{"compound": "Sr2AuGe3", "space_group": "Fmmm, no. 69", "system": "substitutional zinc impurity at the gold site, 1 out of 4", "method": "r2SCAN", "substitution energy [eV]": 0.91}
{"compound": "KTlBr4", "space_group": "P212121, no. 19", "method": "DD-r2SCANH with spin-orbit coupling", "computed energy band gap [eV]": 3.43}
{"compound": "BaMn2O4", "space_group": "Pbcn, no. 60", "method": "r2SCAN+U", "formation energy per atom [eV per atom]": -2.39}
{"compound": "Ca6NiSb2", "space_group": "P-62m, no. 189", "method": "r2SCAN+rVV10", "bandgap pressure coefficient αP [meV/GPa]": -13.1, "computed ∂Eg/∂(ln V) [eV]": 0.51, "computed direct-gap volume deformation potential aV [eV]": 0.66, "normalized volume derivative of the magnetic moment, (V/M)(dM/dV)": 0.70, "bulk modulus under hydrostatic loading [GPa]": 38.7}
{"compound": "film of F-43m GaP(111)B on P-3m1 CaZn2P2(0001)", "method": "r2SCAN+rVV10 with HSE06 band edges", "valence band offset Ev(film) − Ev(substrate) [eV]": -0.730, "conduction band offset Ec(film) − Ec(substrate) [eV]": -0.0146}
{"compound": "(001) Ag2B2Se3S surface", "space_group": "C2, no. 5", "system": "top layer a half layer of S, then B, from the bulk band edges", "method": "HSE06", "surface ionization potential (IP) [eV]": 6.20}
{"compound": "chalcopyrite AgGaS2", "space_group": "I-42d", "method": "r2SCANh", "remark": "without LO-TO splitting", "highest Γ-point phonon frequency [cm^-1]": 366, "experiment": "highest zone-centre phonon 368 cm⁻¹ (a transverse E mode)"}
{"compound": "Cs2Ce2O5", "space_group": "C2/m, no. 12", "method": "r2SCAN", "energy above the convex hull [meV atom⁻¹]": 97, "atomisation energy per atom [eV per atom]": 5.44, "volumetric mass density [g/cm³]": 4.90}
{"compound": "vanadium(IV) telluride", "space_group": "P-3m1, no. 164", "method": "r2SCAN+D3(BJ)", "net spin moment [μB/atom]": 0.42}
{"compound": "dirubidium disulfide", "space_group": "Immm, no. 71", "method": "r2SCAN+rVV10", "first moment of the normalized rubidium partial phonon density of states [cm^-1]": 77, "first moment of the normalized sulfur partial phonon density of states [cm^-1]": 184}
{"compound": "(001) VMo2 surface", "space_group": "C2/m, no. 12", "system": "13.1 Å thin film", "method": "PET-MAD-S 1.6 (machine-learned potential)", "specific surface energy [J/m2]": 3.00}
{"compound": "Li2MnBr4", "space_group": "Cmmm, no. 65", "method": "HSE06", "computed smallest direct gap [eV]": 4.52}